Calculated properties

V3Ag2SbS6 [P31m] / HSEsol / average DOS within approximately ±0.4 eV of the Fermi level: 0.398 states/eV per atom
Al1 Fe1 O5 Sr2 [Cmc2_1] / r2SCAN+U / formation enthalpy: -2.8 eV/atom
Y2BiGaS6 [P21/m] / r2SCAN shifted to the HSE06 gap + spin-orbit coupling / calculated absorption onset relative to the band gap: 0.00 eV / direct absorption onset at α = 10 μm⁻¹: 3.12 eV / direct absorption coefficient at 589 nm: 0.00 per μm / η_max of an ideal 0.5 μm thick solar cell (direct transitions only): 14.8 %
Na2 O1 Pb1 Te1 [P4/mmm], cell parameters taken from Na2CdOTe / vdW-DF2 / reflectance R at λ = 589 nm: 40.47 % / index of refraction at 589 nm: 3.932 / imaginary part of the refractive index at 589 nm: 1.448 / index of refraction at 193 nm: 1.426
Ca2 Hf1 O1 S3 [Immm] / r²SCAN / atomic volume: 21 A^3/atom
Ca2 Pt1 Si2 [C2/m] / r²SCAN / atomic volume: 21 A^3/atom
F9 Fe10 O11 [P1] / r2SCAN+U / nearest-neighbour bond length d(Fe–O): 1.86 Å / nearest-neighbour bond length d(Fe–F): 2.03 Å
C1 Ca1 N2 [R-3m] / r²SCAN / bulk modulus B0: 76 GPa
Cu2 La1 Si2 [I4/mmm] / r²SCAN (remark: metallic, and in good metals electrons carry most of the heat) / Wiedemann–Franz electronic thermal conductivity at 300 K: 57 W/(m K) / K/G: 1.56 / longitudinal sound velocity: 5.78 km/s / transverse speed of sound: 3.40 km/s / mean sound velocity vm: 3.77 km/s / Debye temperature TD: 436 K / κL,min: 1.1 W/(m K) [lab value: Debye temperature 410 K (polycrystal, calorimetric, low-temperature specific heat by thermal relaxation)]
Mo5 Nb1 [Cmmm], (100) surface plane / r2SCAN+rVV10 / E_vac − EF: 4.6 eV
Mg2SiO4 [I4/mmm] / r²SCAN / atomic volume: 9 A^3/atom [lab value: Mg2SiO4 (Pnma): volume 10.31 Å³/atom (77 K, diffraction)]
PtInGa [P-62m] / r²SCAN / plasma frequency: 5.70 eV / rms electron group velocity at EF: 7.63 ×10⁵ m/s / resistivity–mean free path product (ρλ): 12.8 ×10⁻¹⁶ Ω m² / smallest intraband plasma frequency: 5.56 eV / maximum plasma energy ħω_p: 5.76 eV / ρλ product along the best axis: 12.3 ×10⁻¹⁶ Ω m²